Calculated properties

As measured, ZrO2 (phase not stated) has a band gap of 5.8 eV (indirect). Within r²SCANh, orthorhombic-II ZrO$_2$ is found to have a theoretical bandgap of 4.30 eV.
CuAgRhRu (No. 216) was studied in DFT (r2SCAN), where its theoretical bandgap equals 0.00 eV.
In the lab, Cd0.5Zn0.5S0.5Se0.5 (wurtzite, P63mc) shows a band gap of 2.43 eV (film, 300 K, optical transmission). ZnCdSSe (No. 26) was studied in PBEsol+D3(BJ), where its theoretical bandgap equals 0.94 eV.
MoSi2-type PdTi$_2$ (-1.5% biaxial strain in the (001) plane) was studied in DFT (PBEsol), where its theoretical bandgap equals 0.00 eV.
Within PBE0@PBE, ordered Ge$_{0.25}$Si$_{0.75}$O$_2$ (No. 71) (+6.75% shear strain between [010] and [100]) is found to have a theoretical bandgap of 6.62 eV.
Co$_3$NiZnO$_8$ (No. 160) was studied in r²SCAN+U, where its theoretical bandgap equals 1.15 eV.
In2AlPAs2 (I-4m2) was studied in hybrid DFT (HSE06), where its theoretical bandgap equals 1.51 eV.
PtI2 (R-3) was studied in hybrid DFT (HSE06), where its theoretical bandgap equals 2.04 eV.
Within DD-RSH-CAM with spin-orbit coupling, TlICl (No. 14) is found to have a theoretical bandgap of 3.02 eV.
As measured, CsCl (Pm-3m) has a band gap of 8.1 eV. Within GW (G₀W₀@PBE), rock-salt CsCl (No. 225) is found to have a theoretical bandgap of 7.58 eV.
Cu$_7$TlSe$_4$ (No. 8) was studied in hybrid DFT (HSE06), where its theoretical bandgap equals 0.76 eV.
Within DFT (PBE), NiCa$_2$ (No. 166) is found to have a theoretical bandgap of 0.00 eV.